Calculated properties

- hcp Ru (P63/mmc): r²SCAN zero point swelling 0.29 % of volume, volume at 300 K 13.58 Å³/atom, density at 300 K 12.36 g/cm³, static bulk modulus 337 GPa, bulk modulus at 0 K 333 GPa, bulk modulus at 300 K 328 GPa [observed: volume = 13.55 Å³/atom (diffraction), density = 12370 kg/m³ (293 K), bulk modulus = 348 GPa (hcp, powder, 300 K, diamond-anvil cell x-ray diffraction)]